Q: What does r²SCAN give for Al9Co4Zr11 (Cmmm, no. 65)?
A: The antiferromagnetic transition temperature is 194 K, the magnetic ordering temperature in the mean-field approximation is 391 K, the ΘCW is 111 K, the energy width of the spin-wave spectrum is 295 meV, the spin-wave velocity along the fastest direction is 70 km/s and the slowest spin-wave velocity vsw is 17 km/s.

Task: estimate the r²SCAN+rVV10 result for PdKRb2O2 (Pnnm, no. 58).
Answer: antiferromagnetic transition temperature 4.1 K, magnetic ordering temperature in the mean-field approximation 9.3 K, ΘCW -6.3 K, energy width of the spin-wave spectrum 5.1 meV and spin-wave velocity along the fastest direction 2.7 km/s

Task: estimate the r²SCAN+U+rVV10 result for FePdBr4 (I-4).
Answer: antiferromagnetic transition temperature 33 K, magnetic ordering temperature in the mean-field approximation 43 K, ΘCW -44 K, energy width of the spin-wave spectrum 5.6 meV and spin-wave velocity along the fastest direction 3.0 km/s

Q: What does r²SCAN give for Pd3Ti2Mg (P4/mmm, no. 123)?
A: The antiferromagnetic transition temperature is 122 K, the magnetic ordering temperature in the mean-field approximation is 292 K, the ΘCW is 266 K and the energy width of the spin-wave spectrum is 484 meV.

Q: What does r²SCAN+U+rVV10 give for VFrI3 (P63/mmc, no. 194)?
A: The antiferromagnetic transition temperature is 26 K, the magnetic ordering temperature in the mean-field approximation is 244 K and the ΘCW is -252 K.

Q: What does r²SCAN+U give for HfCr2CaO6 (R3, no. 146)?
A: The antiferromagnetic transition temperature is 65 K, the magnetic ordering temperature in the mean-field approximation is 92 K, the ΘCW is -34 K, the energy width of the spin-wave spectrum is 17 meV and the spin-wave velocity along the fastest direction is 4.3 km/s.

Task: estimate the r²SCAN+U result for MoGaO4 (I41md, no. 109).
Answer: antiferromagnetic transition temperature 20 K, magnetic ordering temperature in the mean-field approximation 32 K, ΘCW -41 K, energy width of the spin-wave spectrum 21 meV, spin-wave velocity along the fastest direction 6.5 km/s and slowest spin-wave velocity vsw 2.7 km/s

Q: What does r²SCAN give for K6Co2O5 (P42/mnm)?
A: The antiferromagnetic transition temperature is 24 K, the magnetic ordering temperature in the mean-field approximation is 329 K, the ΘCW is -336 K, the energy width of the spin-wave spectrum is 31 meV and the spin-wave velocity along the fastest direction is 12 km/s.

Task: estimate the r²SCAN+rVV10 result for Ag2RuCl6 (P-1).
Answer: antiferromagnetic transition temperature 39 K, magnetic ordering temperature in the mean-field approximation 61 K, ΘCW -45 K, energy width of the spin-wave spectrum 19 meV, spin-wave velocity along the fastest direction 12 km/s and slowest spin-wave velocity vsw 5.0 km/s

Q: What does r²SCAN give for NbRuSr4O8 (Cmmm, no. 65)?
A: The antiferromagnetic transition temperature is 9.9 K, the magnetic ordering temperature in the mean-field approximation is 13 K, the ΘCW is -2.8 K, the energy width of the spin-wave spectrum is 10 meV, the spin-wave velocity along the fastest direction is 4.0 km/s and the slowest spin-wave velocity vsw is 2.0 km/s.

Q: What does r²SCAN+U give for Zn2MnSiO6H2 (P21/c, no. 14)?
A: The antiferromagnetic transition temperature is 24 K, the magnetic ordering temperature in the mean-field approximation is 58 K, the ΘCW is -61 K, the energy width of the spin-wave spectrum is 6.7 meV and the spin-wave velocity along the fastest direction is 2.7 km/s.

Task: estimate the r²SCAN+U result for VCs2F4 (I4/mmm, no. 139).
Answer: antiferromagnetic transition temperature 27 K, magnetic ordering temperature in the mean-field approximation 65 K, ΘCW -66 K, energy width of the spin-wave spectrum 11 meV and spin-wave velocity along the fastest direction 5.1 km/s

Q: What does r²SCAN give for Zn4TiHf (Pmmm, no. 47)?
A: The antiferromagnetic transition temperature is 103 K, the magnetic ordering temperature in the mean-field approximation is 149 K, the ΘCW is 89 K, the energy width of the spin-wave spectrum is 126 meV and the spin-wave velocity along the fastest direction is 27 km/s.

In the lab, SnMnO3 (corundum, R-3c) shows a Curie-Weiss temperature of -190 K (powder, high-pressure phase, fit above 50 K).
Task: estimate the r²SCAN+U result for SnMnO3 (R3c, no. 161).
Answer: antiferromagnetic transition temperature 39 K, magnetic ordering temperature in the mean-field approximation 58 K, ΘCW -77 K, energy width of the spin-wave spectrum 6.2 meV, spin-wave velocity along the fastest direction 2.2 km/s and slowest spin-wave velocity vsw 1.7 km/s

Task: estimate the r²SCAN result for IrCs2F6 (P-3m1, no. 164).
Answer: antiferromagnetic transition temperature 1.9 K, magnetic ordering temperature in the mean-field approximation 3.7 K, ΘCW -2.2 K, energy width of the spin-wave spectrum 2.1 meV, spin-wave velocity along the fastest direction 1.2 km/s and slowest spin-wave velocity vsw 0.48 km/s

Experimentally, CsVI3 (P63/mmc) has a Néel temperature of 34.8 K (by neutron scattering).
Q: What does r²SCAN+U+rVV10 give for CsVI3 (P63/mmc)?
A: The antiferromagnetic transition temperature is 27 K, the magnetic ordering temperature in the mean-field approximation is 250 K and the ΘCW is -259 K.

Q: What does r²SCAN+rVV10 give for RuBaCl6 (C2/c, no. 15)?
A: The antiferromagnetic transition temperature is 29 K, the magnetic ordering temperature in the mean-field approximation is 41 K, the ΘCW is -36 K, the energy width of the spin-wave spectrum is 12 meV, the spin-wave velocity along the fastest direction is 7.2 km/s and the slowest spin-wave velocity vsw is 4.0 km/s.

Measurements on VCrF5 (C2/c) find a Curie-Weiss temperature of -95 K.
Q: What does r²SCAN+U give for VCrF5 (C2/c, no. 15)?
A: The antiferromagnetic transition temperature is 51 K, the magnetic ordering temperature in the mean-field approximation is 75 K, the ΘCW is 17 K, the energy width of the spin-wave spectrum is 28 meV, the spin-wave velocity along the fastest direction is 3.1 km/s and the slowest spin-wave velocity vsw is 1.3 km/s.

Q: What does r²SCAN give for AgV2O6 (C2/c)?
A: The antiferromagnetic transition temperature is 69 K, the magnetic ordering temperature in the mean-field approximation is 108 K, the ΘCW is -92 K, the energy width of the spin-wave spectrum is 71 meV, the spin-wave velocity along the fastest direction is 31 km/s and the slowest spin-wave velocity vsw is 24 km/s.

Experimentally, FeWO4 (P2/c) has a Néel temperature of 76 K (wolframite).
Q: What does r²SCAN+U give for ferberite (FeWO4) (P2/c)?
A: The antiferromagnetic transition temperature is 27 K, the magnetic ordering temperature in the mean-field approximation is 39 K, the ΘCW is -3.1 K, the energy width of the spin-wave spectrum is 8.4 meV, the spin-wave velocity along the fastest direction is 2.1 km/s and the slowest spin-wave velocity vsw is 0.69 km/s.

Task: estimate the r²SCAN+U result for PdCuO3 (Cmmm, no. 65).
Answer: antiferromagnetic transition temperature 84 K, magnetic ordering temperature in the mean-field approximation 110 K, energy width of the spin-wave spectrum 76 meV, spin-wave velocity along the fastest direction 20 km/s and slowest spin-wave velocity vsw 14 km/s

Q: What does r²SCAN+U give for Sc2NiGeO6 (R3, no. 146)?
A: The antiferromagnetic transition temperature is 6.0 K, the magnetic ordering temperature in the mean-field approximation is 7.9 K, the ΘCW is -4.5 K, the energy width of the spin-wave spectrum is 2.3 meV, the spin-wave velocity along the fastest direction is 1.1 km/s and the slowest spin-wave velocity vsw is 0.67 km/s.

Q: What does r²SCAN+U give for FeAsO4 (P3121, no. 152)?
A: The antiferromagnetic transition temperature is 31 K, the magnetic ordering temperature in the mean-field approximation is 46 K, the ΘCW is -59 K, the energy width of the spin-wave spectrum is 5.3 meV, the spin-wave velocity along the fastest direction is 3.1 km/s and the slowest spin-wave velocity vsw is 2.0 km/s.

Q: What does r²SCAN give for Fe(N2H4)(PO4) (Pccn)?
A: The antiferromagnetic transition temperature is 71 K, the magnetic ordering temperature in the mean-field approximation is 115 K, the ΘCW is -168 K, the energy width of the spin-wave spectrum is 14 meV, the spin-wave velocity along the fastest direction is 8.5 km/s and the slowest spin-wave velocity vsw is 3.6 km/s.